Calculated properties

## CsHgRuBr6 (C2)
HSE06 hybrid DFT results
sizes of the largest moments within atomic spheres (Ru): 0.79 μB

## CsTlNiBr6 (P312)
HSE06 hybrid DFT results
sizes of the largest moments within atomic spheres (Ni): 1.66 μB

## La2FeGaO6 (P21/c)
HSE06 hybrid DFT results
sizes of the largest moments within atomic spheres (Fe): 4.03 μB
sizes of the largest moments within atomic spheres (O): 0.10 μB

## Ac5Sn2O12 (C2/m)
HSE06 hybrid DFT results
sizes of the largest moments within atomic spheres (O): 0.18 μB

## Rb3TlF7 (Cm)
HSE06 hybrid DFT results
sizes of the largest moments within atomic spheres (F): 0.26 μB

## CuMn5(PO4)4 (P2_1)
HSE06 hybrid DFT results
sizes of the largest moments within atomic spheres (Mn): 4.25 μB
sizes of the largest moments within atomic spheres (Cu): 0.77 μB

## SrCrTi(PO4)3 (R3c)
HSE06 hybrid DFT results
sizes of the largest moments within atomic spheres (Cr): 2.43 μB

## Ba2Fe2O5 (Imma)
HSE06 hybrid DFT results
sizes of the largest moments within atomic spheres (Fe): 4.02 μB
sizes of the largest moments within atomic spheres (O): 0.11 μB
expt.: BaFeO2.5 (monoclinic vacancy-ordered perovskite, P21/c): ordered moment = 3.8 μB (for Fe, 300 K, neutron powder diffraction)